Crystal & Symmetry & Case & Functional & Result & measured \\
\hline
CaO & - & biaxial ε$_∥$ = -2.4%, (110) plane & HSE12 & computed E$_g$ (direct) 6.122 eV; hole eff. mass (directional harmonic avg.) 0.843 m_0; ΔE vs. the undeformed cell 13.13 meV per atom; mean biaxial stress (tension positive) -6.579 GPa & unstrained CaO (Fm-3m): smallest direct gap = 7.08 eV (assigned to Γ though others put the least direct gap at X, at an unstated temperature) \\
ordered In$_{0.25}$Al$_{0.75}$P$_{0.75}$Sb$_{0.25}$ & Pmm2, no. 25 & biaxial ε$_∥$ = -1.5%, (001) plane & HSE06 & computed E$_g$ (direct) 1.560 eV; ΔE vs. the undeformed cell 3.918 meV per atom; mean biaxial stress (tension positive) -1.788 GPa & - \\
Ca2SSe & R-3m & +1.5% uniaxial strain along [0001] & PBEsol & computed E$_g$ (direct) 2.726 eV & - \\
Al$_7$As$_4$Sb$_3$ & R3, no. 146 & under uniaxial strain of +1.6% in the [0001] direction & HSE06 & computed E$_g$ (direct) 2.255 eV; hole eff. mass (directional harmonic avg.) 0.240 m_0; ΔE vs. the undeformed cell 2.399 meV per atom; σ$_{uniaxial}$ (tensile > 0) 1.884 GPa & - \\